First-principles data

HSE06 + spin-orbit coupling predicts that LiBaSb (P6₃/mmc, #194) has a undoped carriers of each sign (600 K) of 1.8e+15 per cm³ and a undoped carriers of each sign (900 K) of 1.1e+17 per cm³.

Measurements on AgAlTe2 (I-42d) find a volume of 29.31 Å³/atom (diffraction). r²SCAN predicts that chalcopyrite AgAlTe₂ has a volume of 30.7 Å³/atom.

r²SCAN predicts that Ti₂TaV₂B₆ (Cmmm, #65) has an electrons per atom (filled shells, B 2p) of 2.6 and a band centre from the Fermi level (filled shells, B 2p) of -4.62 eV.

r²SCAN predicts that Pd₅Cu₂Au (Immm, #71) has a volume of 14.6 Å³/atom.